{"formula": "F6SnTe", "sg": "Fdd2, No. 43", "xc": "a learned potential, harmonic, at constant volume, on a structure that the potential relaxed and DFT didn't", "harmonic heat capacity at 298 K by a learned potential [J/(mol K)]": 172.0}
{"formula": "La2Be2O5 (lanthanum beryllium oxide)", "sg": "C2/c, No. 15", "xc": "PBEsol, harmonic, at constant volume", "harmonic heat capacity at 298 K by PBEsol [J/(mol K)]": 161.1}
{"formula": "La-In compound LaIn3", "sg": "Pm-3m, No. 221", "case": "element: La", "xc": "a learned potential, harmonic, at constant volume, on a structure that the potential relaxed and DFT didn't", "harmonic heat capacity at 298 K by a learned potential [J/(mol K)]": 98.0}
{"formula": "HfZr4C5 (hafnium zirconium carbide)", "sg": "I4/m, No. 87", "xc": "PBEsol, quasi-harmonic to first order, at constant pressure, with the electrons' part, if any", "heat capacity at constant pressure at 300 K by PBEsol [J/(mol K)]": 193}
{"formula": "AlScIn2N4", "sg": "R-3m", "xc": "PET-OMAD-S (machine-learned potential)", "lowest optical phonon at the zone centre (negative if imaginary) [cm⁻¹]": 95.33, "mean linear thermal expansion coefficient at 300 K [10⁻⁶/K]": 10.00, "thermal expansion coefficient across the c axis at 300 K [10⁻⁶/K]": 10.13, "thermal expansion coefficient along the c axis at 300 K [10⁻⁶/K]": 9.732, "mean Grüneisen parameter at 300 K": 2.028, "heat capacity at constant pressure at 300 K [J/(mol K)]": 161.68}
{"formula": "fcc La", "xc": "DFT-PBEsol", "mean Grüneisen parameter at 300 K": 0.093, "heat capacity at constant pressure at 300 K [J/(mol K)]": 25.97, "entropy at 298.15 K [J/(mol K)]": 59.19, "experiment": "La (P63/mmc): Grüneisen parameter 1 (approximate), standard entropy 57.3 J/(mol K) (298 K); La (hexagonal, P63/mmc): heat capacity 27.9 J/(mol K) (293 K)"}
{"formula": "AuCl (gold chloride)", "sg": "Cmme, No. 67", "xc": "r2SCAN+D4, harmonic", "ratio of the lowest phonon gap's upper edge to its lower (1 if there is no gap) by r2SCAN": 1.64, "zero-point energy by r2SCAN [meV per atom]": 25.3, "vibrational entropy at 298 K by r2SCAN [J/(mol K)]": 91.4, "harmonic heat capacity at 298 K by r2SCAN [J/(mol K)]": 47.2, "experiment": "AuCl (I41/amd): heat capacity 48.7 J/(mol K) (298 K)"}
{"formula": "LiLaSb (lithium lanthanum antimonide)", "sg": "F-43m, No. 216", "xc": "r2SCAN, harmonic, at constant volume", "harmonic heat capacity at 298 K by r2SCAN [J/(mol K)]": 69.0}
{"formula": "Zn2GeSiN4", "sg": "Pc", "case": "element: Ge", "xc": "a learned potential, harmonic, at constant volume, on a structure that the potential relaxed and DFT didn't", "harmonic heat capacity at 298 K by a learned potential [J/(mol K)]": 131.2}
{"formula": "CdAlGaS4 (cadmium aluminum gallium sulfide)", "sg": "I-4, No. 82", "xc": "DFT-PBEsol", "mean electronic relative permittivity": 5.732, "mean linear thermal expansion coefficient at 300 K [10⁻⁶/K]": 7.487, "mean Grüneisen parameter at 300 K": 0.562, "heat capacity at constant pressure at 300 K [J/(mol K)]": 154.63, "entropy at 298.15 K [J/(mol K)]": 201.95, "long-wavelength refractive index (mean over directions)": 2.394}
{"formula": "B1 CTi", "case": "at 6 GPa", "xc": "DFT-PBEsol", "mean linear thermal expansion coefficient at 300 K [10⁻⁶/K]": 4.815, "mean Grüneisen parameter at 300 K": 1.485, "heat capacity at constant pressure at 300 K [J/(mol K)]": 33.36, "entropy at 298.15 K [J/(mol K)]": 22.96, "experiment": "CTi (Fm-3m) at ambient pressure: heat capacity 8.04 cal/(mol K) (293 K), standard entropy 24.2 J/(mol K) (298.15 K); CTi (cubic, Fm-3m) at ambient pressure: linear thermal expansion coefficient 7.6 10⁻⁶/K"}
{"formula": "B2 BrCs", "xc": "DFT-PBEsol", "mean linear thermal expansion coefficient at 300 K [10⁻⁶/K]": 49.69, "mean Grüneisen parameter at 300 K": 2.205, "heat capacity at constant pressure at 300 K [J/(mol K)]": 54.40, "entropy at 298.15 K [J/(mol K)]": 114.20, "experiment": "linear thermal expansion coefficient 47.9 10⁻⁶/K (293 to 323 K), Grüneisen parameter 2 (CsCl structure, high-temperature limit), heat capacity 51.76 J/(mol K) (cubic), standard entropy 27.1 cal/(mol K) (CsCl type, 298 K)"}
{"formula": "BaBeSi2Te6", "sg": "P1", "case": "element: Ba", "xc": "PBEsol, harmonic, at constant volume", "harmonic heat capacity at 298 K by PBEsol [J/(mol K)]": 229}
{"formula": "AgGaSe2 (silver gallium selenide)", "sg": "P-4m2, No. 115", "case": "element: Ag", "xc": "a learned potential, harmonic, on a structure that the potential relaxed and DFT didn't", "ratio of the lowest phonon gap's upper edge to its lower (1 if there is no gap) by a learned potential": 1.1, "zero-point energy by a learned potential [meV per atom]": 26.8, "vibrational entropy at 298 K by a learned potential [J/(mol K)]": 160.4, "mean frequency of Ag's vibrations by a learned potential [cm⁻¹]": 79, "experiment": "AgGaSe2 (I-42d): standard entropy 159.6 J/(mol K) (298 K, EMF)"}
{"formula": "hexagonal-diamond Ge", "xc": "PET-OMAD-S (machine-learned potential)", "lowest optical phonon at the zone centre (negative if imaginary) [cm⁻¹]": 59.31, "mean linear thermal expansion coefficient at 300 K [10⁻⁶/K]": 12.86, "thermal expansion coefficient across the c axis at 300 K [10⁻⁶/K]": 16.44, "thermal expansion coefficient along the c axis at 300 K [10⁻⁶/K]": 5.708, "mean Grüneisen parameter at 300 K": 1.377, "heat capacity at constant pressure at 300 K [J/(mol K)]": 23.57, "experiment": "Ge (Fd-3m): linear thermal expansion coefficient 5.8 10⁻⁶/K (300 K), linear thermal expansion coefficient 5.8 10⁻⁶/K (p-type), Grüneisen parameter 0.76 (high-temperature value, thermal expansion); Ge (diamond, Fd-3m): heat capacity 22.5 J/(mol K) (273 to 373 K)"}
{"formula": "AgCdBr3 (silver cadmium bromide)", "sg": "R3c, No. 161", "case": "element: Ag", "xc": "r2SCAN, harmonic, at constant volume", "harmonic heat capacity at 298 K by r2SCAN [J/(mol K)]": 122.5}
{"formula": "ThCr2B6 (thorium chromium boride)", "sg": "Immm, No. 71", "xc": "PBEsol, quasi-harmonic to first order, at constant pressure, with the electrons' part, if any", "heat capacity at constant pressure at 300 K by PBEsol [J/(mol K)]": 146.7}
{"formula": "Sc2S3 (scandium sulfide)", "sg": "Fddd, No. 70", "xc": "self-consistent phonons (a learned potential corrected by r2SCAN, on DFT's structure as the potential relaxed it when warm)", "temperature from which it is stable by SCPH in a potential corrected to r2SCAN [K]": 0.0, "static frequency of the softest mode that doubles the cell at 300 K by SCPH in a potential corrected to r2SCAN [cm⁻¹]": 50, "static frequency of the lowest optical mode at Γ at 300 K by SCPH in a potential corrected to r2SCAN [cm⁻¹]": 80, "lowest static frequency in the superlattice at 300 K by SCPH in a potential corrected to r2SCAN [cm⁻¹]": 50, "vibrational entropy at 300 K by SCPH in a potential corrected to r2SCAN [J/(mol K)]": 128.0, "vibrational free energy at 300 K by SCPH in a potential corrected to r2SCAN [meV per atom]": 6.3, "experiment": "standard entropy 29.5 cal/(mol K) (298 K)"}
{"formula": "IO2", "sg": "P21/c", "xc": "r2SCAN+rVV10, harmonic", "ratio of the lowest phonon gap's upper edge to its lower (1 if there is no gap) by r2SCAN": 1.07, "zero-point energy by r2SCAN [meV per atom]": 59.3, "vibrational entropy at 298 K by r2SCAN [k_B per atom]": 2.93}
{"formula": "Nb5Si3 (niobium silicide)", "sg": "I4/mcm, No. 140", "xc": "PET-MAD corrected by r2SCAN, by thermodynamic integration", "heat of fusion by a potential corrected by DFT [kJ/mol]": 360.8, "change of volume on melting by a potential corrected by DFT [%]": 7.2, "melting point [K]": 2747, "experiment": "melting point 2793 K"}
{"formula": "wurtzite BeO", "case": "at 3 GPa", "xc": "PET-OMAD-S (machine-learned potential)", "entropy at 298.15 K [J/(mol K)]": 14.516, "experiment": "BeO (P63mc) at ambient pressure: standard entropy 14 J/(mol K) (298 K)"}
{"formula": "LaTeBr", "sg": "Pnma", "xc": "a learned potential, quasi-harmonic to first order, at constant pressure, on a structure that the potential relaxed and DFT didn't", "heat capacity at constant pressure at 300 K by a learned potential [J/(mol K)]": 74.7}
{"formula": "hcp Lu", "xc": "DFT-PBEsol", "entropy at 298.15 K [J/(mol K)]": 50.01, "experiment": "standard entropy 50.96 J/(mol K) (hcp, 298.15 K)"}
{"formula": "RbCaSb (rubidium calcium antimonide)", "sg": "P4/nmm, No. 129", "case": "temperature: 300", "xc": "self-consistent phonons (a learned potential corrected by r2SCAN+rVV10, on DFT's structure as the potential relaxed it when warm)", "vibrational free energy at 300 K by SCPH in a potential corrected to r2SCAN [meV per atom]": -64.3, "vibrational entropy at 300 K by SCPH in a potential corrected to r2SCAN [J/(mol K)]": 138.6, "temperature from which it is stable by SCPH in a potential corrected to r2SCAN [K]": 0.0}